DFT results

r2SCAN predicts that AcLa5N6 (space group #12) has a hole mass (along [10−1]) of 0.46 m_e, a hole mass (along b) of 0.87 m_e and a hole mass (along [101]) of 0.87 m_e.
r2SCAN + spin-orbit coupling gives holes in Zn5Se4S (space group R3m) a Seebeck coefficient at 600 K (doping 1e+18 per cm³) of 564 μV/K, a Seebeck coefficient at 600 K (doping 1e+19 per cm³) of 369 μV/K, a Seebeck coefficient at 600 K (doping 1e+20 per cm³) of 194 μV/K and a Seebeck coefficient at 600 K (doping 1e+21 per cm³) of 88 μV/K.
r2SCAN gives In2Al5As6Bi (space group #160) a density of states within about 0.4 eV of the Fermi level of 0.104 states/eV per atom.
PBEsol gives the (1 1 2) facet of PdRhNaSb (space group #129) a work function of 3.30 eV.
r2SCAN + spin-orbit coupling predicts that MoCrGaO6 (space group #102) has a magnetic anisotropy constant of -0.047 MJ/m³ and a magnetic anisotropy energy of -0.028 meV per magnetic atom.
r2SCAN + spin-orbit coupling gives free carriers (electrons) in Sn2S3 (tin sesquisulfide) (space group #11) (remark: The undoped crystal's own electrons and holes change the coefficient by 10 μV/K or more up to 10¹⁸ per cm³ at 600 K and up to 10¹⁹ at 900 K, and the second set's often at heavier doping and lower temperature too. Those values hang on the gap, and on giving electrons and holes the same relaxation time. r2SCAN usually makes a gap too narrow. HSE06 gives these bands a gap of 0.95 eV) a Seebeck coefficient at 600 K (doping 1e+18 per cm³) of -509 μV/K, a Seebeck coefficient at 600 K (doping 1e+19 per cm³) of -411 μV/K, a Seebeck coefficient at 600 K (doping 1e+20 per cm³) of -227 μV/K and a Seebeck coefficient at 600 K (doping 1e+21 per cm³) of -94 μV/K.
r2SCAN predicts that Ti2BO (space group #63) has a shear modulus of 159 GPa and a Young's modulus of 384 GPa.
r2SCAN predicts that L21 AlZrNi2 has a resistivity rise at 300 K of 0.35 % per K, a resistivity at 77 K of 12 μΩ cm, a resistivity of 8nm wire along best of three axes at 300 K of 64 μΩ cm, a current weighted mean free path at 300 K of 2.0 nm, a Drude lifetime at 300 K of 4.1 fs and an electronic thermal conductivity by Wiedemann Franz at 300 K of 13 W/(m K).
r2SCAN+U predicts that Ni4MgO8 (space group #166) has a mean Bader charge (Mg) of 1.77 e, a mean Bader charge (Ni) of 1.48 e and a mean Bader charge (O) of -0.96 e.
In the lab, Sn4SSe3 (alloy, Pnma) shows a band gap of 0.99 eV (77 K). TASK predicts that Sn4SSe3 (space group #12) has a computed band gap of 0.00 eV.
PBEsol gives NbCrBa2O6 (space group #225) (uniaxial [111] strain of +1.6%, laterally clamped) (remark: not the ground state) a mean distance to the nearest neighbour of 2.169 Å, a shortest distance from Ba to its first shell of neighbours of 2.824 Å and a longest distance from Ba to its first shell of neighbours of 2.857 Å.
LDA predicts that Ni5Cu3 (space group Cmmm) has a density of states within about 0.2 eV of the Fermi level of 1.335 states/eV per atom, a spin polarisation near the Fermi level of -38.18 % and a largest spin moment on one atom of 0.381 μB.